Computed values

AlB2-type vanadium diboride (VB2) (P6/mmm) | r2SCAN | energy above the convex hull: 0.0 meV per atom | E_coh: 6.46 eV atom⁻¹ | total DOS at the Fermi energy: 0.39 per eV per atom | Sommerfeld constant without mass enhancement: 2.79 mJ/(mol K²) | ρ: 5.18 g/cc; vs measured: cohesive energy 438.2 kcal/mol (derived from formation enthalpy at 298 K), Sommerfeld coefficient 3.99 mJ/(mol K²) (from the heat capacity, on a strongly textured, nearly single-crystalline sample), density 5 g/cm³ (given as specific gravity)
Ca2Ga3Si (Cm) | r2SCAN | energy above the convex hull: 89 meV per atom | E_coh: 3.38 eV atom⁻¹ | total DOS at the Fermi energy: 0.34 per eV per atom | Sommerfeld constant without mass enhancement: 4.80 mJ/(mol K²) | ρ: 4.23 g/cc
SrLaMnTiO6 (P2/c) | r2SCAN+U | energy above the convex hull: 10 meV per atom | total DOS at the Fermi energy: 0.05 per eV per atom | Sommerfeld constant without mass enhancement: 1.2 mJ/(mol K²) | ρ: 5.89 g/cc
SrMg3Zn2 (C2/m) | r2SCAN | energy above the convex hull: 19 meV per atom | E_coh: 1.78 eV atom⁻¹ | total DOS at the Fermi energy: 0.54 per eV per atom | Sommerfeld constant without mass enhancement: 7.68 mJ/(mol K²) | ρ: 3.34 g/cc
barium monogermanide (BaGe) (I41/amd) | r2SCAN | energy above the convex hull: 52 meV per atom | E_coh: 3.62 eV atom⁻¹ | total DOS at the Fermi energy: 0.22 per eV per atom | Sommerfeld constant without mass enhancement: 1.02 mJ/(mol K²) | ρ: 5.18 g/cc
HfCoRuSn (F-43m) | r2SCAN | energy above the convex hull: 69 meV per atom | E_coh: 5.63 eV atom⁻¹ | total DOS at the Fermi energy: 0.31 per eV per atom | Sommerfeld constant without mass enhancement: 2.92 mJ/(mol K²) | ρ: 11.89 g/cc | formation energy with SOC: -0.468 eV atom⁻¹
Rh5GaAl2 (Pbam) | r2SCAN | energy above the convex hull: 25 meV per atom | E_coh: 5.39 eV atom⁻¹ | total DOS at the Fermi energy: 0.56 per eV per atom | Sommerfeld constant without mass enhancement: 10.56 mJ/(mol K²) | ρ: 9.77 g/cc
sillenite-type Bi12AlO20 | r2SCAN | energy above the convex hull: 31 meV per atom | E_coh: 4.06 eV atom⁻¹ | total DOS at the Fermi energy: 0.38 per eV per atom | Sommerfeld constant without mass enhancement: 29.7 mJ/(mol K²) | ρ: 9.19 g/cc | formation energy with SOC: -1.238 eV atom⁻¹
TiCo3Al2 (Cmmm) | r2SCAN | energy above the convex hull: 45 meV per atom | E_coh: 4.88 eV atom⁻¹ | total DOS at the Fermi energy: 0.27 per eV per atom | Sommerfeld constant without mass enhancement: 3.84 mJ/(mol K²) | ρ: 6.40 g/cc
La2Y3In (Cmmm) | r2SCAN | energy above the convex hull: 78 meV per atom | E_coh: 3.95 eV atom⁻¹ | total DOS at the Fermi energy: 1.03 per eV per atom | Sommerfeld constant without mass enhancement: 14.64 mJ/(mol K²) | ρ: 5.57 g/cc
PdSnSe2 (Pmn21) | r2SCAN | energy above the convex hull: 39 meV per atom | E_coh: 3.52 eV atom⁻¹ | total DOS at the Fermi energy: 0.23 per eV per atom | Sommerfeld constant without mass enhancement: 2.20 mJ/(mol K²) | ρ: 7.21 g/cc | formation energy with SOC: -0.408 eV atom⁻¹
Ba3Zn2Ga3 (Cmcm) | r2SCAN | energy above the convex hull: 50 meV per atom | E_coh: 2.58 eV atom⁻¹ | total DOS at the Fermi energy: 0.56 per eV per atom | Sommerfeld constant without mass enhancement: 10.56 mJ/(mol K²) | ρ: 5.45 g/cc
Fe4GaGe3 (R3) | r2SCAN | energy above the convex hull: 143 meV per atom | E_coh: 4.08 eV atom⁻¹ | total DOS at the Fermi energy: 0.45 per eV per atom | Sommerfeld constant without mass enhancement: 8.56 mJ/(mol K²) | ρ: 8.15 g/cc
Ti3Rh4In (Pmma) | r2SCAN | energy above the convex hull: 34 meV per atom | E_coh: 5.54 eV atom⁻¹ | total DOS at the Fermi energy: 0.82 per eV per atom | Sommerfeld constant without mass enhancement: 15.44 mJ/(mol K²) | ρ: 9.16 g/cc
NaPtCd2 (Fm-3m) | r2SCAN | energy above the convex hull: 37 meV per atom | E_coh: 2.53 eV atom⁻¹ | total DOS at the Fermi energy: 0.33 per eV per atom | Sommerfeld constant without mass enhancement: 3.12 mJ/(mol K²) | ρ: 9.87 g/cc | formation energy with SOC: -0.287 eV atom⁻¹
PdPtAu2 (R3m) | r2SCAN | energy above the convex hull: 66 meV per atom | E_coh: 4.17 eV atom⁻¹ | total DOS at the Fermi energy: 0.51 per eV per atom | Sommerfeld constant without mass enhancement: 4.80 mJ/(mol K²) | ρ: 17.75 g/cc | formation energy with SOC: -0.020 eV atom⁻¹
Sr2NiPtIn4 (Amm2) | r2SCAN | energy above the convex hull: 30 meV per atom | E_coh: 3.54 eV atom⁻¹ | total DOS at the Fermi energy: 0.42 per eV per atom | Sommerfeld constant without mass enhancement: 7.92 mJ/(mol K²) | ρ: 7.66 g/cc | formation energy with SOC: -0.597 eV atom⁻¹
La4Co2Sn5 (C2/m) | r2SCAN | energy above the convex hull: 52 meV per atom | E_coh: 4.43 eV atom⁻¹ | total DOS at the Fermi energy: 0.34 per eV per atom | Sommerfeld constant without mass enhancement: 8.7 mJ/(mol K²) | ρ: 7.13 g/cc | formation energy with SOC: -0.666 eV atom⁻¹
MnGaGe (P4/nmm) | r2SCAN | energy above the convex hull: 41 meV per atom | E_coh: 3.43 eV atom⁻¹ | total DOS at the Fermi energy: 0.43 per eV per atom | Sommerfeld constant without mass enhancement: 3.06 mJ/(mol K²) | ρ: 6.75 g/cc
Ba2MgPt3Sn4 (P-4m2) | r2SCAN | energy above the convex hull: 55 meV per atom | E_coh: 4.37 eV atom⁻¹ | total DOS at the Fermi energy: 0.45 per eV per atom | Sommerfeld constant without mass enhancement: 10.7 mJ/(mol K²) | ρ: 9.02 g/cc | formation energy with SOC: -0.763 eV atom⁻¹
ScPdGa3 (Pm-3m) | r2SCAN | energy above the convex hull: 27 meV per atom | E_coh: 3.96 eV atom⁻¹ | total DOS at the Fermi energy: 0.41 per eV per atom | Sommerfeld constant without mass enhancement: 4.80 mJ/(mol K²) | ρ: 7.23 g/cc
YBi2 (I4/mcm) | r2SCAN+rVV10 | energy above the convex hull: 112 meV per atom | E_coh: 3.79 eV atom⁻¹ | total DOS at the Fermi energy: 0.39 per eV per atom | Sommerfeld constant without mass enhancement: 2.79 mJ/(mol K²) | ρ: 8.99 g/cc | formation energy with SOC: -0.626 eV atom⁻¹
Pa2Ru3Si (R-3m) | r2SCAN | energy above the convex hull: 0.0 meV per atom | E_coh: 6.77 eV atom⁻¹ | total DOS at the Fermi energy: 1.04 per eV per atom | Sommerfeld constant without mass enhancement: 14.64 mJ/(mol K²) | ρ: 12.88 g/cc | formation energy with SOC: -0.741 eV atom⁻¹
ZrAgAl (Pnma) | r2SCAN | energy above the convex hull: 61 meV per atom | E_coh: 4.36 eV atom⁻¹ | total DOS at the Fermi energy: 0.34 per eV per atom | Sommerfeld constant without mass enhancement: 2.43 mJ/(mol K²) | ρ: 6.74 g/cc